{"compound": "Sr2Mn2O5", "space_group": "Pbam", "method": "r2SCAN+U", "vibrational entropy (50 K) [J/(mol K)]": 9.9, "vibrational entropy (100 K) [J/(mol K)]": 45.0, "vibrational entropy (200 K) [J/(mol K)]": 125.1, "vibrational entropy (298 K) [J/(mol K)]": 191.7, "vibrational entropy (600 K) [J/(mol K)]": 331.2, "vibrational entropy (1000 K) [J/(mol K)]": 441.9}
{"compound": "CsNiBr3", "space_group": "P6_3/mmc", "method": "r2SCAN+U+rVV10", "vibrational entropy (50 K) [J/(mol K)]": 44.0, "vibrational entropy (100 K) [J/(mol K)]": 103.0, "vibrational entropy (200 K) [J/(mol K)]": 180.0, "vibrational entropy (298 K) [J/(mol K)]": 227.5, "vibrational entropy (600 K) [J/(mol K)]": 313.5, "vibrational entropy (1000 K) [J/(mol K)]": 377.0}
{"compound": "Mg3PdAg2", "space_group": "P4/mmm", "method": "r²SCAN", "energy above hull [meV/atom]": 0.0, "cohesive energy [eV/atom]": 2.88, "states at Fermi level [per eV per atom]": 0.30, "unenhanced Sommerfeld coefficient [mJ/(mol K²)]": 4.20, "density [g/cm³]": 6.33}
{"compound": "ZrTiMoMn3", "space_group": "P6_3mc", "system": "double counting: fixed, bands: pbesol, kelvin: 600", "method": "PBEsol+DMFT at 600 K with a fixed double counting", "magnetic ions' share of the states at the poorer edge of the gap by DMFT, taken as 0 if there is no gap or a wide band sets it [%]": 0.00, "electronic heat capacity coefficient by DMFT [mJ/(mol K²)]": 48}
{"compound": "Ba3SrSi8", "space_group": "R32", "method": "PET-OMAD-S (machine-learned potential)", "mean linear thermal expansion coefficient at 300 K [10⁻⁶/K]": 10.49, "mean Grüneisen parameter at 300 K": 1.073, "heat capacity at constant pressure at 300 K [J/(mol K)]": 276.5, "entropy at 298.15 K [J/(mol K)]": 380.2}
{"compound": "VNi2Pt2", "space_group": "C2/m", "method": "r²SCAN", "energy above hull [meV/atom]": 68, "cohesive energy [eV/atom]": 5.40, "states at Fermi level [per eV per atom]": 1.03, "unenhanced Sommerfeld coefficient [mJ/(mol K²)]": 12.15, "density [g/cm³]": 14.36, "formation energy with spin-orbit coupling [eV/atom]": -0.330}
{"compound": "PbPtTe", "space_group": "P213", "method": "r2SCAN+rVV10, harmonic, at constant volume", "harmonic heat capacity at 298 K by r2SCAN [J/(mol K)]": 72.9}
{"compound": "ZnBeO2", "space_group": "I-42d", "method": "r2SCAN, harmonic", "ratio of the lowest phonon gap's upper edge to its lower (1 if there is no gap) by r2SCAN": 1.14, "zero-point energy by r2SCAN [meV per atom]": 86.3, "vibrational entropy at 298 K by r2SCAN [J/(mol K)]": 56.4}
{"compound": "AlB2-type VB2", "system": "+3% [0001] uniaxial strain", "method": "PBEsol+DMFT", "electronic heat capacity coefficient γ [mJ/(mol K²)]": 4.098, "expt.": "VB2 (P6/mmm): Sommerfeld coefficient = 3.99 mJ/(mol K²) (from the heat capacity, on a strongly textured, nearly single-crystalline sample)"}
{"compound": "CaMg3", "space_group": "P6_3/mmc", "method": "r²SCAN", "energy above hull [meV/atom]": 53, "cohesive energy [eV/atom]": 1.85, "states at Fermi level [per eV per atom]": 0.51, "unenhanced Sommerfeld coefficient [mJ/(mol K²)]": 4.84, "density [g/cm³]": 1.75}
{"compound": "MnCo4Al3", "space_group": "Pmmm", "method": "r²SCAN", "energy above hull [meV/atom]": 20, "cohesive energy [eV/atom]": 4.54, "states at Fermi level [per eV per atom]": 0.33, "unenhanced Sommerfeld coefficient [mJ/(mol K²)]": 6.16, "density [g/cm³]": 6.71}
{"compound": "La3Mg3IrPt2", "space_group": "P-62m", "method": "r²SCAN", "energy above hull [meV/atom]": 9, "cohesive energy [eV/atom]": 4.78, "states at Fermi level [per eV per atom]": 0.65, "unenhanced Sommerfeld coefficient [mJ/(mol K²)]": 13.86, "density [g/cm³]": 8.50, "formation energy with spin-orbit coupling [eV/atom]": -0.829}
{"compound": "amorphous Si36H27B21N16 at 2.011 g/cm³", "method": "r2SCAN+rVV10", "remark": "a learned potential made the glass", "vibrational entropy at 300 K [k_B per atom]": 1.42, "zero-point energy [meV/atom]": 135}
{"compound": "BaGaSn", "space_group": "P-6m2", "method": "r²SCAN", "energy above hull [meV/atom]": 28, "cohesive energy [eV/atom]": 3.36, "states at Fermi level [per eV per atom]": 0.44, "unenhanced Sommerfeld coefficient [mJ/(mol K²)]": 3.15, "density [g/cm³]": 5.67, "formation energy with spin-orbit coupling [eV/atom]": -0.646}
{"compound": "CaAg4Sb2", "space_group": "R-3m", "method": "r²SCAN", "energy above hull [meV/atom]": 22, "cohesive energy [eV/atom]": 2.99, "states at Fermi level [per eV per atom]": 0.13, "unenhanced Sommerfeld coefficient [mJ/(mol K²)]": 2.17, "density [g/cm³]": 7.58, "formation energy with spin-orbit coupling [eV/atom]": -0.323}
{"compound": "Hg2Cr2TiS6", "space_group": "C2/m", "method": "r2SCAN+rVV10", "energy above hull [meV/atom]": 126, "cohesive energy [eV/atom]": 3.78, "states at Fermi level [per eV per atom]": 0.18, "unenhanced Sommerfeld coefficient [mJ/(mol K²)]": 4.6, "density [g/cm³]": 5.34, "formation energy with spin-orbit coupling [eV/atom]": -0.838}